First-principles data

r²SCAN predicts that Hf4Mn3Ni (P2/m) has a ρλ product along the least favorable axis of 38.3 ×10⁻¹⁶ Ω m². r2SCAN+D3(BJ) gives Na2FrAsSe4 (I-42m) a frequency of the lowest Γ-point optical mode (negative values denote imaginary frequencies) of 26.09 cm^-1, a mean high-frequency relative permittivity of 4.199 and a static refractive index n(0) averaged over directions of 2.049. PET-MAD-S 1.6 (machine-learned potential) predicts that ZnCuAgSiTe4 (I-4) (remark: without LO-TO splitting) has a maximum zone-center phonon frequency (no LO-TO splitting) of 334 cm^-1. r²SCAN predicts that Ga2In2Sb3As (P4mm) has a mean atomic volume of 25.5 Å³/atom. r²SCAN predicts that CoThBN (P4/nmm) has a n(Th 6d) per atom summed over filled states of 2.2, a Th 6d-band center vs. E_F (occupied states) of -3.72 eV, a n(Th 5f) per atom summed over filled states of 0.6, a Th 5f-band center vs. E_F (occupied states) of -2.85 eV, a n(Co 3d) per atom summed over filled states of 7.8 and a Co 3d-band center vs. E_F (occupied states) of -2.13 eV. GGA-PBEsol gives ScPbIO6 (P312) a power reflection coefficient at 589 nm of 18.89 %, a refractive index at 589 nm of 2.415, a refractive index at 193 nm of 2.303 and a k at 193 nm of 1.208. r²SCAN predicts that Ge5Si11 (Cm) has a phonon free energy at 50 K of 54 meV atom⁻¹, a phonon free energy at 100 K of 52 meV atom⁻¹, a phonon free energy at 200 K of 41 meV atom⁻¹, a phonon free energy at 298 K of 22 meV atom⁻¹, a phonon free energy at 600 K of -75 meV atom⁻¹ and a phonon free energy at 1000 K of -262 meV atom⁻¹. HSE06 with spin-orbit coupling gives SnTi2O6 (P-31m) a calculated E_gap of 3.47 eV. r²SCAN predicts that CuAl3P2Se2 (P-4m2) has a convex hull distance ΔE_hull of 6 meV atom⁻¹, a cohesive energy of 4.06 eV per atom and a ρ of 3.59 g/cm³. r²SCAN predicts that La2HfRh3As4 (P-4m2) has an interband part of Im ε(ω) at a photon energy of 3 eV of 11 and an interband part of Im ε(ω) at a photon energy of 5 eV of 9.7. r²SCAN predicts that wurtzite-stannite Cu2MgSiSe4 (+1% uniaxial strain along [010]) has a hole eff. mass (directional harmonic avg.) of 0.542 mₑ, an E_strain of 0.421 meV atom⁻¹ and an axial stress under uniaxial loading (tensile positive) of 0.664 GPa. r2SCAN+D3(BJ) predicts that V6TiHf (P4mm) (1 + 1 superlattice) has an electronic DOS in a window of about ±0.4 eV centered on the Fermi energy of 1.505 states/eV per atom. r2SCAN+rVV10 gives U3PbRb2S8 (R3m) an ab-plane effective electron mass of 2.2 mₑ. r2SCAN+U predicts that Pu3CaRb4O12 (Im-3m) has a magnetization of 0.22 T. r2SCAN+rVV10 predicts that amorphous Ge41S59 (remark: a learned potential made the glass; this method failed its lab check; its conductivities tend to be low) has an Allen-Feldman thermal conductivity at 300 K of 0.226 W/(m K) and a thermal diffusivity κ/(ρc) at 300 K of 0.154 mm²/s. r2SCAN+rVV10 predicts that Rb8Sb2Se (Immm) has a hole effective mass along b of 2.4 mₑ, a hole effective mass along a of 2.4 mₑ and a hole effective mass along c of 3.0 mₑ. r2SCAN+rVV10 predicts that a LiPb(10-11)/FePt(001) junction has a separation work of 2.40 J/m2, a shortest nearest-neighbour distance across the interface of 2.47 Å and a Φ(LiPb) − Φ(FePt) of -2.40 eV. HSE predicts that a chemically disordered alloy of Ge0.381Ti0.619O2 (P4_2/mnm) has a bandgap calculated with spin–orbit coupling (SOC) of 3.26 eV. r²SCAN gives Cs3Al2F9 (P63/mmc) a mean atomic volume of 17.5 Å³/atom. In the lab, Cs3Al2F9 (P63/mmc) shows a volume of 17.80 Å³/atom (295 K, diffraction). r²SCAN gives BaMg2Ga2N4 (Cm) (at 300 K) a lattice thermal conductivity κ_L of 8.3 W/(m K), a phonon thermal conductivity of the isotopically pure crystal of 8.4 W/(m K), a polycrystalline lattice thermal conductivity (100 nm grain size) of 4.6 W/(m K), a lattice contribution to the thermal diffusivity of 3.4 mm²/s, a C_V per unit volume of 2.40 MJ/(m³ K) and a heat-capacity-weighted anharmonic phonon linewidth as a percentage of frequency of 1.3. r2SCAN+rVV10 predicts that C3H6O2 (P2_1/c) has a modulus of rigidity (G) of 4.9 GPa, a tensile modulus of 12.8 GPa, a Poisson's ratio of 0.32, a ρ of 1.36 g/cm³, a bulk modulus (K) of 11.0 GPa and a universal elastic anisotropy (A_U) of 1.4. HSE06 with spin–orbit coupling gives holes in ZnRh2O4 (Fd-3m) a maximum PF/τ at 300 K of 32 ×10¹⁰ W/(m K² s), a maximum PF/τ at 600 K of 50 ×10¹⁰ W/(m K² s) and a maximum PF/τ at 900 K of 50 ×10¹⁰ W/(m K² s). r²SCAN predicts that Al8Ir5 (Pm-3m) has a mean atomic volume of 15.7 Å³/atom. r2SCAN with HSE06's shift gives amorphous Si74C15N11 (2.215 g/cc) (remark: a learned potential made the glass; this method failed a lab check: refractive index) a refractive index at 633 nm of 3.657.